formula; space group; functional; result; experimental value
Ag3Cd2Cl8; C2/m, #12; HSE06; "largest absolute integrated magnetization in any Ag atomic sphere 0.21 μ_B; largest absolute integrated magnetization in any Cl atomic sphere 0.14 μ_B"; -
Mn2Ga4O9; C2/c, #15; HSE06; largest absolute integrated magnetization in any Mn atomic sphere 3.33 μ_B; -
Cs2Rb3UO6; C2/m; HSE06; largest absolute integrated magnetization in any O atomic sphere 0.15 μ_B; -
CsRbNbCl6; P-31c, #163; HSE06; largest absolute integrated magnetization in any Nb atomic sphere 0.64 μ_B; -
Ag3F4; I4/mmm, #139; HSE06; "largest absolute integrated magnetization in any Ag atomic sphere 0.26 μ_B; largest absolute integrated magnetization in any F atomic sphere 0.14 μ_B"; -
NaAg2GaF8; C2/m, #12; HSE06; "largest absolute integrated magnetization in any Ag atomic sphere 0.61 μ_B; largest absolute integrated magnetization in any F atomic sphere 0.14 μ_B"; -
delafossite CuCrO2; -; HSE06; largest absolute integrated magnetization in any Cr atomic sphere 2.47 μ_B; ordered moment = 2.8 μB (for Cr, give or take 0.2, the largest moment of an elliptical helix, at 5 K, by neutron diffraction, on a single crystal)
RbRu(SO4)2; C2/m, #12; HSE06; largest absolute integrated magnetization in any Ru atomic sphere 0.65 μ_B; -